Calculated properties

BEEF-vdW gives Sc2CoGaGe (C2/m) a density of states within about 0.2 eV of the Fermi energy of 0.685 states/eV per atom. r2SCAN+U predicts that K3CrW2O9 (P-3m1) has a heat of formation of -2.30 eV/atom. r2SCAN with HSE06 band edges gives InAlP2(110) contacted by Ti5Si3 (remark: this method failed a lab check: a barrier's change between two contacts on one III–V crystal; this method failed a lab check: a barrier's change between two nitrides or other such compounds on Si or Ge) a barrier height ΦBn of 0.85 eV and a barrier height ΦBp of 1.39 eV. r2SCAN+rVV10 predicts that tetragonal Cu2ZnGeSe4(103) covered by hexagonal Cr2AlC(0001) (remark: this method failed a lab check: work of separation) has an interface separation energy of 2.89 J/m^2. rVV10 predicts that C12H14Ru (P2_12_12_1) has an average volume per atom of 8.4 Å^3/atom. Experimentally, it has a volume of 8.68 Å³/atom (100 K, diffraction). LDA gives Pb4Cd3TeS2Se4 (Cm) (remark: doubtful: it includes the strain energy of another functional's geometry) a heat of formation of -0.46 eV/atom. r2SCAN+rVV10 gives SrGe2P2 (R-3m) an E_exf of 45.9 meV/Å^2, an exfoliation energy per atom of 120 meV per atom, an ionization potential of the 2D sheet of 4.89 eV and an E_vac − E_CBM (monolayer) of 3.96 eV. r2SCAN predicts that the (001) surface plane of Y2Si2O7 (P2_1/m) (outermost layer 2 O, subsurface Si) has a displacement of surface oxygen atoms away from the middle of the slab of -0.15 Å. r2SCAN+rVV10 predicts that Mg2CdZnSe4 (I-42m) (temp. 300 K) has a lattice thermal conductivity (kL) of 7.1 W/m·K, a lattice thermal conductivity without isotope scattering of 7.4 W/m·K, a lattice thermal conductivity of a polycrystal with 100 nm grains of 3.5 W/m·K, a phonon thermal diffusivity of 4.7 mm²/s, a CV per unit volume of 1.51 MJ/(m³ K) and a heat-capacity-weighted phonon–phonon linewidth in per cent of frequency of 0.92. r2SCAN gives ordered Hg0.5Zn0.5S (Cm) (temp. 300 K) a lattice thermal conductivity (kL) of 1.3 W/m·K, a lattice thermal conductivity without isotope scattering of 1.4 W/m·K, a lattice thermal conductivity of a polycrystal with 100 nm grains of 1.0 W/m·K, a phonon thermal diffusivity of 0.79 mm²/s, a CV per unit volume of 1.70 MJ/(m³ K) and a heat-capacity-weighted phonon–phonon linewidth in per cent of frequency of 3.7. r2SCAN gives Hf2CS MAX phase a crystallographic density Dx of 11.22 g cm⁻³, an energy relative to the most stable decomposition products of -46 meV per atom, a cohesive energy per atom of 7.36 eV/atom and a DOS at EF of 0.14 per eV per atom. r2SCAN predicts that Zr2Fe5GaB2 (P4/mbm) has an average volume per atom of 12.3 Å^3/atom.